Simulation summary

r2SCAN run on orthorhombic Nb₇Ta₅ (Cmmm) finished: unscreened Drude plasma energy = 7.55 eV, minimum unscreened plasma energy over polarizations = 6.75 eV, lowest volume plasmon energy E_p = 13.59 eV, negative of the ratio of the real to the imaginary part of the permittivity at 633 nm = 0.21, opaque-surface solar absorptance α_sol = 31 %, visible transmittance T_vis at a film thickness of 10 nm = 30 %
r2SCAN+rVV10 run on monoclinic B₂S₂O₉ (C2), for T = 300 K finished: frequency at which the normalised accumulated lattice thermal conductivity reaches 50% = 119 1/cm, frequency at which the normalised accumulated lattice thermal conductivity reaches 90% = 359 1/cm
r2SCAN run on monoclinic In₂Zn₂Pd₃ (C2/m) finished: minimum palladium–zinc bond distance d_min = 2.58 angstrom, minimum palladium–indium bond distance d_min = 2.73 angstrom
r2SCAN+U run on triclinic Ti₇O₁₃ (P1̄) finished: average volume per atom = 10.7 Å^3/atom [expt.: volume = 10.52 Å³/atom (diffraction)]